{"formula": "InCu", "sg": "P63/mmc", "case": "at 5 GPa", "xc": "PET-MAD-S 1.6 (machine-learned potential)", "remark": "without LO-TO splitting", "highest-frequency Γ mode without LO–TO splitting [1/cm]": 264}
{"formula": "Ga2CuPSe2", "sg": "I-4m2, #119", "xc": "r²SCAN", "remark": "without LO-TO splitting", "highest-frequency Γ mode without LO–TO splitting [1/cm]": 360}
{"formula": "BeK2O2", "sg": "P2_1/c, #14", "xc": "r²SCAN", "remark": "without LO-TO splitting", "highest-frequency Γ mode without LO–TO splitting [1/cm]": 1182}
{"formula": "InRh2Ti", "sg": "Fm-3m, #225", "xc": "PBEsol", "remark": "without LO-TO splitting", "highest-frequency Γ mode without LO–TO splitting [1/cm]": 205}
{"formula": "FeMn", "sg": "Pm-3m, #221", "xc": "PET-OMat-S (machine-learned potential)", "remark": "without LO-TO splitting", "highest-frequency Γ mode without LO–TO splitting [1/cm]": 260}
{"formula": "GaAl2Zn6V3", "sg": "C2/m, #12", "case": "under an applied pressure of 2 GPa", "xc": "PBEsol", "remark": "without LO-TO splitting", "highest-frequency Γ mode without LO–TO splitting [1/cm]": 363}
{"formula": "carbon dioxide phase III", "case": "under an applied pressure of 2 GPa", "xc": "r2SCAN+D3(BJ)", "remark": "without LO-TO splitting", "highest-frequency Γ mode without LO–TO splitting [1/cm]": 2401, "observed": "CO2 (alpha-CO2 (cubic), Pa-3): highest zone-centre phonon 2344 cm⁻¹ (film, 65 K, infrared transmission spectroscopy)"}
{"formula": "Ge4Te3Se", "sg": "P2/c", "xc": "r2SCAN+rVV10", "remark": "has imaginary modes; without LO-TO splitting", "highest-frequency Γ mode without LO–TO splitting [1/cm]": 189}
{"formula": "In2ScYN4", "sg": "P4/mmm, #123", "case": "biaxially strained by +3.6% in the (001) plane", "xc": "PBEsol", "remark": "without LO-TO splitting", "highest-frequency Γ mode without LO–TO splitting [1/cm]": 543}
{"formula": "MgNaRbSe2", "sg": "I-4m2, #119", "xc": "PET-OMat-S (machine-learned potential)", "remark": "without LO-TO splitting", "highest-frequency Γ mode without LO–TO splitting [1/cm]": 266}
{"formula": "InVO4", "sg": "Cmcm", "case": "+0.75% shear strain between [010] and [001]", "xc": "PBEsol", "remark": "without LO-TO splitting", "highest-frequency Γ mode without LO–TO splitting [1/cm]": 929, "observed": "unstrained InVO4 (Cmcm): highest zone-centre phonon 918 cm⁻¹ (Raman)"}
{"formula": "GaIn3Mg2O8", "sg": "R-3m, #166", "xc": "PBEsol", "remark": "without LO-TO splitting", "highest-frequency Γ mode without LO–TO splitting [1/cm]": 607}
{"formula": "CdGeAsSb", "sg": "Cc, #9", "xc": "PET-OMat-S (machine-learned potential)", "remark": "without LO-TO splitting", "highest-frequency Γ mode without LO–TO splitting [1/cm]": 237}
{"formula": "α-PbMgNa2", "xc": "r²SCAN", "remark": "without LO-TO splitting", "highest-frequency Γ mode without LO–TO splitting [1/cm]": 225}
{"formula": "bismuthinite (Bi2S3)", "sg": "Pnma", "xc": "r2SCAN+rVV10", "remark": "without LO-TO splitting", "highest-frequency Γ mode without LO–TO splitting [1/cm]": 305}
{"formula": "In3GeO6", "sg": "Cmc2_1, #36", "xc": "r²SCAN", "remark": "without LO-TO splitting", "highest-frequency Γ mode without LO–TO splitting [1/cm]": 699}
{"formula": "WTa7", "sg": "Cmmm, #65", "xc": "PBEsol", "remark": "without LO-TO splitting", "highest-frequency Γ mode without LO–TO splitting [1/cm]": 178}
{"formula": "In4NPAs2", "sg": "P-4m2", "xc": "r²SCAN", "remark": "without LO-TO splitting", "highest-frequency Γ mode without LO–TO splitting [1/cm]": 392}
{"formula": "Zn2NiRh", "sg": "P4/mmm, #123", "xc": "LDA", "remark": "without LO-TO splitting", "highest-frequency Γ mode without LO–TO splitting [1/cm]": 292}
{"formula": "CdCa2SO6", "sg": "R-3, #148", "xc": "PET-OMat-S (machine-learned potential)", "remark": "without LO-TO splitting", "highest-frequency Γ mode without LO–TO splitting [1/cm]": 709}
{"formula": "GaInAg2Te4", "sg": "I-42m, #121", "xc": "PBEsol", "remark": "without LO-TO splitting", "highest-frequency Γ mode without LO–TO splitting [1/cm]": 206}
{"formula": "chalcopyrite magnesium germanium phosphide", "case": "+1.6% strain applied along the [001] axis", "xc": "r²SCAN", "remark": "without LO-TO splitting", "highest-frequency Γ mode without LO–TO splitting [1/cm]": 388}
{"formula": "cubic antiperovskite SnCa3O", "xc": "MACE-MPA-0 (machine-learned potential)", "remark": "without LO-TO splitting", "highest-frequency Γ mode without LO–TO splitting [1/cm]": 273}
{"formula": "Li3Ba2TaN4", "sg": "C2/c", "xc": "r²SCAN", "remark": "without LO-TO splitting", "highest-frequency Γ mode without LO–TO splitting [1/cm]": 835}
{"formula": "In2Ag2MgSr", "sg": "P-3m1, #164", "case": "strained +4.5% in shear between [1-100] and [0001]", "xc": "PET-MAD-S 1.6 (machine-learned potential)", "remark": "without LO-TO splitting", "highest-frequency Γ mode without LO–TO splitting [1/cm]": 191}
{"formula": "VMgCl6", "sg": "R-3, #148", "xc": "PBEsol", "remark": "without LO-TO splitting", "highest-frequency Γ mode without LO–TO splitting [1/cm]": 334}
{"formula": "calcium zirconium sulfide", "sg": "Pnma, #62", "xc": "r²SCAN", "remark": "without LO-TO splitting", "highest-frequency Γ mode without LO–TO splitting [1/cm]": 354}
{"formula": "Zn4CdS3Te2", "sg": "R3m, #160", "case": "under an applied pressure of 4 GPa", "xc": "HSE06", "remark": "without LO-TO splitting", "highest-frequency Γ mode without LO–TO splitting [1/cm]": 354}
{"formula": "BaTe3S6", "sg": "Cmc2_1, #36", "xc": "r2SCAN+rVV10", "remark": "has imaginary modes; without LO-TO splitting", "highest-frequency Γ mode without LO–TO splitting [1/cm]": 359}
{"formula": "Al4SbBi3", "sg": "P-43m, #215", "xc": "r²SCAN", "remark": "without LO-TO splitting", "highest-frequency Γ mode without LO–TO splitting [1/cm]": 325}
{"formula": "Sr2CaO3", "sg": "P-3m1", "xc": "LDA", "remark": "without LO-TO splitting", "highest-frequency Γ mode without LO–TO splitting [1/cm]": 481}
{"formula": "CoMnZrGe", "sg": "F-43m, #216", "case": "biaxially strained by +1.5% in the (001) plane", "xc": "r²SCAN", "remark": "without LO-TO splitting", "highest-frequency Γ mode without LO–TO splitting [1/cm]": 260}